DFT results

When SrAu2O4 (space group I41/a, No. 88) is calculated with HISS+SOC, the volume per atom is 13.8 Å³/atom. Measurements on it find a volume of 13.88 Å³/atom (diffraction).